[PBEsol] cubic AcTe [Fm-3m]: ρ = 8.19 g/cm³, N(E_F) = 0.63 per eV per atom
[r2SCAN, under hydrostatic pressure] rhombohedral Rb3BiF6 [R3]: bulk modulus K under hydrostatic loading = 19 GPa
[PBEsol] zinc blende gallium arsenide [F-43m], +4.5% biaxial strain in the (001) plane: ρ = 5.057 g/cm³, mean distance to the closest neighbouring atom = 2.493 Å, shortest center-to-vertex distance in the As coordination polyhedron = 2.493 Å, largest As–ligand distance in the first coordination shell = 2.493 Å, strain along the (001) plane normal = -4.267 %; vs experiment: unstrained GaAs (F-43m): density = 5.32 g/cm³ (semi-insulating)
[r²SCAN] orthorhombic BaAlO(BO3) [P212121]: cell volume per atom = 14.7 A^3/atom
[PET-OMAD-S (machine-learned potential)] fcc aluminum: bulk modulus B_0 = 82 GPa; vs experiment: bulk modulus = 70 GPa
[r²SCAN] tetragonal LaFe2Ge2 [I4/mmm]: cell volume per atom = 18.3 A^3/atom
[rev-vdW-DF2] hexagonal BN (boron nitride) [P-6m2], -2% biaxial strain in the (0001) plane: length of lattice vector a = 2.462 Å, ρ = 2.410 g/cm³, mean distance to the closest neighbouring atom = 1.421 Å, shortest center-to-vertex distance in the N coordination polyhedron = 1.421 Å, largest N–ligand distance in the first coordination shell = 1.421 Å, strain along the (0001) plane normal = -0.041 %; vs experiment: unstrained BN (zincblende, F-43m): density = 3.45 g/cm³ (298 K); unstrained BN (α, hexagonal, P-6m2): a = 2.504, c = 6.661 Å
[HSE06] Tl4V2O7 [P-3m1]: computed E_g (direct) = 3.17 eV
[r²SCAN] orthorhombic Ba2ScGaO5 [Imma]: E_form = -3.03 eV/atom
[r2SCAN+rVV10] monoclinic TeSeO4 [Cc]: E_form = -0.89 eV/atom
[EAM (force field)] hexagonal TiWCo6 [P-6m2]: minimum optical phonon frequency ω_min at the Γ point (imaginary modes negative) = 55.24 cm⁻¹
[PBE] cubic Cu3Co4O12 [Im-3]: computed electronic band gap = 0.00 eV
[TPSS] trigonal ordered In0.5Ga0.5N [P3m1], -1% biaxial strain in the (0001) plane: computed minimum vertical band gap = 0.268 eV; vs experiment: In0.5Ga0.5N (alloy, wurtzite, P63mc): band gap = 1.75 eV (film, 295 K, optical absorption)
[CHGNet 0.3.0 (machine-learned potential)] rhombohedral Ba2LaTaO6 [R-3]: cell volume per atom = 16.6 A^3/atom
[PBEsol, quasi-harmonic to first order] rock salt calcium sulfide [Fm-3m]: average linear thermal expansion coefficient at 300 K (PBEsol) = 13.7 ppm/K, linear thermal expansivity α averaged from 300 K to 1000 K using the PBEsol functional = 14.5 ppm/K, Grüneisen γ (PBEsol, 300 K) = 1.45, PBEsol temperature derivative of pressure at constant volume at 300 K = 2.47 MPa/K; vs experiment: linear thermal expansion coefficient = 17 10⁻⁶/K (rock salt, 298 K)
[r²SCAN] cubic CaEr2O4 [Fd-3m]: bulk modulus B_0 = 128 GPa
[PET-OMAD-S (machine-learned potential)] Heusler ScNi2Ga: bulk modulus B_0 = 138 GPa
[r2SCAN+U] CoPdCl6 [R-3]: maximum local moment m_max = 2.64 μB, magnetic polarization J = 0.00 T, energy by which FM order is favored over the best competing order = -1 meV per magnetic atom
[G0W0 from HSE06] Zn2FeO3 [I-4m2], start: HSE06: bandgap from single-shot GW on top of HSE06 = 1.46 eV, minimum spin-conserving direct band gap (HSE06+G0W0) = 1.61 eV, spin splitting of the conduction band edge (HSE06+G0W0) = 0.00 eV, VBM spin splitting (G0W0, HSE06 starting point) = 0.00 eV
[r2SCAN+rVV10] Tl2SnTe5 [I4/mcm]: ρ = 7.24 g/cm³, decomposition energy (negative if stable) = -1 meV/atom, E_coh = 2.82 eV/atom, N(E_F) = 0.02 per eV per atom; vs experiment: density = 7.54 g/cm³ (tetragonal, directly measured density)
[r²SCAN] orthorhombic EuNbB4 [Cmmm]: bulk modulus B_0 = 182 GPa
[r2SCAN+rVV10] monoclinic Rb2Cd3SnAs4 [Cm]: cell volume per atom = 28.8 A^3/atom
[GW (G0W0 from LDA)] B3 beryllium selenide: computed electronic band gap = 3.64 eV; vs experiment: band gap = 4.2 eV
[PET-OMat-S (machine-learned potential)] trigonal Al2NP(11-20) surface [P3m1], 3.5 Å film: surface energy per unit area = 0.35 J/m²